{"formula": "double perovskite Ba2CoMoO6", "xc": "DFT (r2SCAN)", "max. atomic moment [μB]": 2.60, "J_s [T]": 0.00, "min(E_non-FM) − E_FM [meV per magnetic atom]": -16, "measured": "ordered moment = 2 μB (for Co, 4 K, neutron diffraction)"}
{"formula": "orthorhombic Mg2Cd3SSe4", "sg": "Imm2", "case": "arsenic-on-selenium substitution (next to 1 Cd and 3 Mg), 1 in 12", "xc": "hybrid DFT (HSE06)", "calculated HOMO-LUMO gap [eV]": 1.008, "net μ_spin per cell [μB]": 1, "maximum atom-resolved spin moment [μB]": 0.333}
{"formula": "cubic Ca8Cu", "sg": "Fm-3m", "xc": "DFT (PBEsol)", "average volume per atom [Å^3/atom]": 38}
{"formula": "Ru3RhAu4", "sg": "C222", "xc": "DFT (PBEsol)", "polycrystalline longitudinal elastic wave velocity v_l [km s⁻¹]": 4.647, "isotropic aggregate V_S [km s⁻¹]": 2.229, "Debye temperature from elastic wave velocities [K]": 302.2}